Calculated properties

DFT (r2SCAN) run on Nb2VN3 (P-62m) finished: total magnetic moment per atom = 0.0 μ_B/atom
DFT (r2SCAN) run on C2 S1 Zr4 (R-3m, No. 166) finished: principal EFG component Vzz at the C site = 0.17 ×10²¹ V/m², ηQ(C) = 0.00, principal EFG component Vzz at the S site = 2.22 ×10²¹ V/m², ηQ(S) = 0.00, size of the S NMR quadrupolar coupling CQ = 3.73 MHz, highest ν_NQR(S) = 1.86 MHz
DFT (r2SCAN) run on ordered Ta2.5Nb0.5C2 (C2/m, No. 12) finished: E_form = -0.6 eV/atom
PET-OMAD-S (machine-learned potential) run on Ag12Zn3Sn (P4/mmm) finished: average volume per atom = 16 A^3/atom
r2SCAN+SOC run on Cl1 Lu1 O4 W1 (P-1, No. 2) finished: valence-band spin splitting = 0.00 meV, valence-band linear Rashba/Dresselhaus spin-splitting coefficient = 0.00 eV Å, spin splitting of the conduction band = 0.00 meV, spin-splitting coefficient αCB = 0.00 eV Å
DFT (r2SCAN) run on Au2 La3 Y1 (Pmc21, No. 26) finished: CIE L* = 82, a* (CIELAB colour) = -2, b* = 5, chroma (C*ab) = 5
DFT (r2SCAN) run on Cd1 Pd4 Sc3 (R-3m, No. 166) finished: E_form = -0.8 eV/atom
r2SCAN+rVV10 run on hexagonal SrPd5(11-21)/tetragonal Sn(100) interface finished: separation work = 2.55 J/m2, minimum interfacial distance = 2.57 angstrom, contact potential = 0.32 eV
DFT (r2SCAN) run on Ni4 Ta1 Zn5 (P4/mmm, No. 123) finished: real part of the dielectric constant at a wavelength of 633 nm = -7.5, absorptive part ε2 of the complex permittivity for 633 nm light = 15
DFT (r2SCAN) run on Al3 Ti2 Zr1 (Cmmm, No. 65) finished: principal EFG component Vzz at the Zr site = 2.98 ×10²¹ V/m², ηQ(Zr) = 0.18, size of the Zr NMR quadrupolar coupling CQ = 12.7 MHz, highest ν_NQR(Zr) = 3.78 MHz, principal EFG component Vzz at the Ti site = 1.78 ×10²¹ V/m², ηQ(Ti) = 0.15
DFT (r2SCAN) run on Na3 Pu3 Rh1 S8 (R-3m, No. 166) finished: D(EF) = 0.50 per eV per atom
r2SCAN+rVV10 run on Au1 K1 Pa1 Te4 (P21/m, No. 11) finished: average volume per atom = 31 A^3/atom
DFT (r2SCAN) run on Cu3 Sb4 Tb3 (I-43d, No. 220) finished: principal EFG component Vzz at the Cu site = 0.33 ×10²¹ V/m², ηQ(Cu) = 0.00, size of the Cu NMR quadrupolar coupling CQ = 1.75 MHz, highest ν_NQR(Cu) = 0.877 MHz, principal EFG component Vzz at the Sb site = -16.9 ×10²¹ V/m², ηQ(Sb) = 0.00
r2SCAN+rVV10 run on Bi1 Ga1 Lu2 S6 (P21/m, No. 11) finished: number of electrons in occupied 4s states per Ga atom = 0.9, normalized first moment of the occupied Ga 4s projected density of states about the VBM = -7.41 eV, number of electrons in occupied 4p states per Ga atom = 1.6, number of electrons in occupied 3p states per S atom = 4.7, normalized first moment of the occupied S 3p projected density of states about the VBM = -2.09 eV
r2SCAN+rVV10 run on hexagonal Rb3Sb (P63/mmc) finished: principal EFG component Vzz at the Sb site = 3.09 ×10²¹ V/m², ηQ(Sb) = 0.00, size of the Sb NMR quadrupolar coupling CQ = 40.6 MHz, highest ν_NQR(Sb) = 12.2 MHz
DFT (r2SCAN) run on As4 La1 Na1 Ru4 (Cmmm, No. 65) finished: total magnetic moment per atom = 0.0 μ_B/atom
DFT (r2SCAN) run on Cu2 Pd8 Sb1 (C2/m, No. 12) finished: calculated Eg = 0.0 eV
hybrid DFT (HSE06) run on interfacial arsenic impurity on silicon lattice sites, IrSi(001) on Si(111), 1.3×10¹⁴ per cm² (remark: an idealized interface; the same calculation in r2SCAN failed its lab check) finished: Schottky barrier height for electrons, φBn = 0.28 eV, hole barrier height = 0.87 eV
DD-PBE0 run on LuAP (Imma, No. 74) finished: calculated Eg = 6.9 eV
DFT (r2SCAN) run on Ca3Pd2P4 (C2/m) finished: Ca 3d partial density of states at the Fermi level per eV per Ca atom = 0.22, Pd 4d partial density of states at the Fermi level per eV per Pd atom = 0.29, P 3p partial density of states at the Fermi level per eV per P atom = 0.40
r2SCAN+rVV10 run on cubic LaSb(100)/hexagonal CdS(10-10) interface (remark: this method failed a lab check: work of separation) finished: separation work = 0.79 J/m2
DFT (r2SCAN) run on Au4 Ga1 Mg3 (P4/mmm, No. 123) finished: average volume per atom = 17 A^3/atom
r2SCAN shifted to the HSE06 gap run on strontium hafnium sulfide (P21/m, No. 11) finished: index of refraction at 23° to the a-axis for a wavelength of 589 nm = 2.53, refractive index along the b axis at 589 nm = 2.78, refractive index at 589 nm at 32° to the c axis = 2.79
SevenNet-l3i5 (machine-learned potential) run on silver indium telluride (Pca21, No. 29) finished: average volume per atom = 35 A^3/atom; vs lab value: AgInTe2 (I-42d): volume = 33.02 Å³/atom (diffraction)